Calculated properties

compound  space group  system  expt.  functional  remark  result
Ni(SCN)2 (nickel thiocyanate)  C2/m  -  -  r²SCAN+rVV10  -  molar heat capacity at constant volume at 50 K 22.4 J/(mol K); molar heat capacity at constant volume at 100 K 62.3 J/(mol K); molar heat capacity at constant volume at 200 K 107.1 J/(mol K); molar heat capacity at constant volume at 298 K 128.1 J/(mol K); molar heat capacity at constant volume at 600 K 150.5 J/(mol K); molar heat capacity at constant volume at 1000 K 161.7 J/(mol K)
CsCl-type titanium aluminide (TiAl)  -  -  -  PBEsol+DMFT  -  Sommerfeld coefficient 7.362 mJ/(mol K²)
Ag1 Sn1 Ti2  P4/mmm  -  -  r²SCAN  -  E_hull 58 meV/atom; cohesive energy 4.10 eV per atom; N(EF) 0.29 per eV per atom; band value of the electronic specific heat coefficient 2.72 mJ/(mol K²); volumetric mass density 7.35 g/cm^3; ΔHf (incl. SOC) -0.230 eV per atom
Y2Sc2CBi2  I4/mmm  -  -  r²SCAN  -  E_hull 0.0 meV/atom; cohesive energy 4.99 eV per atom; N(EF) 0.52 per eV per atom; band value of the electronic specific heat coefficient 8.54 mJ/(mol K²); volumetric mass density 7.02 g/cm^3; ΔHf (incl. SOC) -0.899 eV per atom
VTaSiC3  P3m1  -  -  PBEsol+DMFT  -  Sommerfeld coefficient 8.304 mJ/(mol K²)
4H-lead iodide (PbI2)  -  -  PbI2 (P-3m1): standard entropy = 175 J/(mol K) (298.15 K, evaluated compilation)  r²SCAN+rVV10  -  vib. entropy (50 K) 48.6 J/(mol K); vib. entropy (100 K) 92.4 J/(mol K); vib. entropy (200 K) 141.9 J/(mol K); vib. entropy (298 K) 171.3 J/(mol K); vib. entropy (600 K) 223.5 J/(mol K); vib. entropy (1000 K) 261.6 J/(mol K)
Ba8 Ga2 In3  Cmmm  -  -  r²SCAN  -  E_hull 91 meV/atom; cohesive energy 2.61 eV per atom; N(EF) 0.79 per eV per atom; band value of the electronic specific heat coefficient 24.2 mJ/(mol K²); volumetric mass density 4.52 g/cm^3
Al1 B4 Cr3  Pmmm  -  -  r²SCAN  -  E_hull 0.0 meV/atom; cohesive energy 5.23 eV per atom; N(EF) 0.20 per eV per atom; band value of the electronic specific heat coefficient 3.84 mJ/(mol K²); volumetric mass density 5.38 g/cm^3
P1 Sc6 Sn2  P-62m  -  -  r²SCAN  -  E_hull 32 meV/atom; cohesive energy 4.60 eV per atom; N(EF) 0.85 per eV per atom; band value of the electronic specific heat coefficient 17.91 mJ/(mol K²); volumetric mass density 4.55 g/cm^3; ΔHf (incl. SOC) -0.814 eV per atom
Nb2IrCo3  R-3m  on the lattice of Zr2IrCo3  -  PBEsol+DMFT  -  Sommerfeld coefficient 32.862 mJ/(mol K²)
As1 Fe1 Ti1  Pnma  -  -  r²SCAN  -  E_hull 38 meV/atom; cohesive energy 4.74 eV per atom; N(EF) 0.50 per eV per atom; band value of the electronic specific heat coefficient 3.54 mJ/(mol K²); volumetric mass density 7.00 g/cm^3
RbCuCl3 (rubidium copper trichloride)  P6_3/mmc  -  -  r²SCAN+rVV10  -  E_hull 45 meV/atom; cohesive energy 3.19 eV per atom; N(EF) 0.54 per eV per atom; band value of the electronic specific heat coefficient 6.40 mJ/(mol K²); volumetric mass density 3.58 g/cm^3
Au6 Ca1 Ga4  P-6  -  -  r²SCAN  -  E_hull 55 meV/atom; cohesive energy 3.43 eV per atom; N(EF) 0.26 per eV per atom; band value of the electronic specific heat coefficient 6.6 mJ/(mol K²); volumetric mass density 11.3 g/cm^3; ΔHf (incl. SOC) -0.357 eV per atom
Ba1 O12 Sn4 Zn3  Im-3  -  -  r²SCAN  -  vib. entropy (50 K) 28 J/(mol K); vib. entropy (100 K) 106 J/(mol K); vib. entropy (200 K) 276 J/(mol K); vib. entropy (298 K) 418 J/(mol K); vib. entropy (600 K) 724 J/(mol K); vib. entropy (1000 K) 968 J/(mol K)
Co1 Mg1 Sb1  F-43m  -  -  PBEsol+DMFT  -  Sommerfeld coefficient 9.972 mJ/(mol K²)
Ge1 N2 P1 V4  P-6m2  -  -  r²SCAN  -  E_hull 108 meV/atom; cohesive energy 5.35 eV per atom; N(EF) 0.62 per eV per atom; band value of the electronic specific heat coefficient 11.76 mJ/(mol K²); volumetric mass density 6.08 g/cm^3
MgVCo2  P4/mmm  -  -  PBEsol+DMFT  -  Sommerfeld coefficient 21.936 mJ/(mol K²)
Rh2 Sc1 Si1(100) slab  I4/mmm  d_slab = 4.1 Å  -  PBEsol+DMFT  -  Sommerfeld coefficient 6.272 mJ/(mol K²)
Pd3In7 co-doped with Ni (2 of 6 Pd sites) and Sn (1 of 14 In sites)  -  -  -  r²SCAN  -  relative formation volume -7.78 %; ΔHf -0.3712 eV/atom; energy with respect to the most stable combination of other phases -0.0019 eV/atom
As1 Sc4 Se4  I4/m  -  -  r²SCAN  -  E_hull 78 meV/atom; cohesive energy 5.04 eV per atom; N(EF) 0.30 per eV per atom; band value of the electronic specific heat coefficient 6.48 mJ/(mol K²); volumetric mass density 4.69 g/cm^3
LiIrMo3O8  P63mc  -  -  r²SCAN+U, harmonic, at constant volume  -  phonon heat capacity at 298 K in the harmonic approximation (r2SCAN+U) 229 J/(mol K)
Al1 Mn1 Pd4  C2/m  -  -  r²SCAN  -  E_hull 31 meV/atom; cohesive energy 4.48 eV per atom; N(EF) 0.31 per eV per atom; band value of the electronic specific heat coefficient 4.38 mJ/(mol K²); volumetric mass density 9.62 g/cm^3
TlCuAmSe3  Cmcm  -  -  r²SCAN+rVV10  -  E_hull 23 meV/atom; cohesive energy 3.82 eV per atom; N(EF) 0.48 per eV per atom; band value of the electronic specific heat coefficient 6.84 mJ/(mol K²); volumetric mass density 8.09 g/cm^3; ΔHf (incl. SOC) -0.957 eV per atom
NaCl-type scandium monosulfide (ScS)  -  -  -  PBEsol  -  direction-averaged CLTE at 300 K 12.38 ppm/K; overall Grueneisen parameter (T = 300 K) 1.871; Cp (300 K) 46.28 J/(mol K); third-law entropy at 298.15 K 52.30 J/(mol K)
Ba1 Mg2 Se3  Immm  -  -  r²SCAN+rVV10  -  molar heat capacity at constant volume at 50 K 56.4 J/(mol K); molar heat capacity at constant volume at 100 K 102.0 J/(mol K); molar heat capacity at constant volume at 200 K 133.2 J/(mol K); molar heat capacity at constant volume at 298 K 141.6 J/(mol K); molar heat capacity at constant volume at 600 K 147.6 J/(mol K); molar heat capacity at constant volume at 1000 K 148.8 J/(mol K)
Cu2 Fe1 In4  I4/mmm  -  -  PBEsol+DMFT  not the ground state  Sommerfeld coefficient 58.639 mJ/(mol K²)
Ac1 Au2 In2  I4/mmm  -  -  r²SCAN  -  E_hull 0.0 meV/atom; cohesive energy 3.76 eV per atom; N(EF) 0.45 per eV per atom; band value of the electronic specific heat coefficient 5.30 mJ/(mol K²); volumetric mass density 11.3 g/cm^3; ΔHf (incl. SOC) -0.744 eV per atom
Y2CoAl4Ge2  I4/mmm  -  -  r²SCAN  -  E_hull 0.0 meV/atom; cohesive energy 4.58 eV per atom; N(EF) 0.20 per eV per atom; band value of the electronic specific heat coefficient 4.23 mJ/(mol K²); volumetric mass density 4.94 g/cm^3
V3PtN  C2/m  -  -  r²SCAN  -  E_hull 91 meV/atom; cohesive energy 5.74 eV per atom; N(EF) 0.76 per eV per atom; band value of the electronic specific heat coefficient 8.90 mJ/(mol K²); volumetric mass density 10.06 g/cm^3; ΔHf (incl. SOC) -0.839 eV per atom
Ca5 Li4 Pt4  I4/m  -  -  r²SCAN  -  E_hull 19 meV/atom; cohesive energy 3.73 eV per atom; N(EF) 0.40 per eV per atom; band value of the electronic specific heat coefficient 12.2 mJ/(mol K²); volumetric mass density 6.08 g/cm^3; ΔHf (incl. SOC) -0.652 eV per atom
Fe3 Ge2 Sn1  P6/mmm  -  -  r²SCAN+DMFT at 600 K with a fixed double counting  -  spectral weight on magnetic ions normalised to the total at the poorer edge of the DMFT energy gap, assigned 0 if there is no gap or a broad band sets it 0.00 %; electronic heat capacity coefficient by DMFT 100.8 mJ/(mol K²)
ScZrTi2Bi2  I4mm  -  -  r²SCAN  -  E_hull 55 meV/atom; cohesive energy 4.38 eV per atom; N(EF) 0.52 per eV per atom; band value of the electronic specific heat coefficient 7.32 mJ/(mol K²); volumetric mass density 8.13 g/cm^3; ΔHf (incl. SOC) -0.407 eV per atom